Simulation summary

## tetragonal HoPaSi₂O₈ (I4̄m2, no. 119)
r²SCAN results
formation energy: -3.54 eV/atom

## RbPuSnI6 (P312)
r2SCAN+rVV10 results
formation energy: -1.17 eV/atom

## triclinic TaReO₆ (P1, no. 1)
r2SCAN+rVV10 results
formation energy: -2.23 eV/atom

## fluorite-type PtAl2 (Fm-3m)
PBEsol results
formation energy: -0.88 eV/atom
measured: formation enthalpy -252 kJ/mol, or -0.8706 eV/atom (quoted from the de Boer and Pretorius compilations)

## C14H18Br2N2Pd (P-1)
r2SCAN+rVV10 results
formation energy: -0.14 eV/atom

## orthorhombic Ca₂MnO₃ (Immm, no. 71)
r2SCAN+rVV10 results
formation energy: -2.82 eV/atom

## tetragonal MgZr₆Al (P4/mmm, no. 123)
BEEF-vdW results
formation energy: -0.14 eV/atom

## scheelite-type CaMoO₄
PBE results
formation energy: -2.55 eV/atom
measured: formation enthalpy -1546 kJ/mol, or -2.671 eV/atom (298 K, Kubaschewski's thermochemical tables)

## tetragonal ordered Mg₀.₂Hg₀.₈O (I4/m, no. 87)
optPBE-vdW results
formation energy: -0.76 eV/atom

## cubic Ni₆SiO₈ (Fm3̄m, no. 225)
r2SCAN+U results
formation energy: -1.60 eV/atom

## monoclinic Ce₂OBr₃ (C2/m, no. 12)
r2SCAN+rVV10 results
formation energy: -2.58 eV/atom

## tetragonal Pd₅CuCd₄ (P4/mmm, no. 123)
PET-OMat-S (machine-learned potential) results
formation energy: -0.36 eV/atom

## monoclinic V₄Cr₂C₃As₃ (C2/c, no. 15)
r²SCAN results
formation energy: -0.43 eV/atom

## orthorhombic ordered PtTe₁.₅Se₀.₅ (Pmc2₁, no. 26)
r²SCAN results
remark: doubtful: it includes the strain energy of another functional's geometry
formation energy: -0.37 eV/atom

## rhombohedral Lu₂(CN₂)₃ (R32, no. 155)
r²SCAN results
formation energy: -0.87 eV/atom

## tetragonal ordered Mg₀.₅Hg₀.₅S (I4₁/amd, no. 141)
LDA results
formation energy: -0.98 eV/atom

## orthorhombic Ni₂BiSb (Amm2, no. 38)
PBEsol results
formation energy: -0.07 eV/atom

## hexagonal La₆CuCd (P6̄, no. 174)
r²SCAN results
formation energy: -0.10 eV/atom

## hexagonal Bi₂Nb₃Se₆ (P6₃/mcm, no. 193)
r2SCAN+rVV10 results
formation energy: -0.82 eV/atom

## Ba2ReO5 (Pnma)
r²SCAN results
formation energy: -2.58 eV/atom

## CuAl2S4 (Fd-3m)
r²SCAN results
formation energy: -0.96 eV/atom

## cubic Li₃TlTiSe₄ (P4̄3m, no. 215)
r2SCAN+rVV10 results
formation energy: -1.16 eV/atom

## monoclinic Ag₂HgSnTe₃S (Cm, no. 8)
r2SCAN+rVV10 results
formation energy: -0.17 eV/atom

## Mo₀.₉₅Ru₀.₀₅S₂ (R3m, no. 160), chemically disordered alloy
r2SCAN+rVV10 results
formation energy: -0.94 eV/atom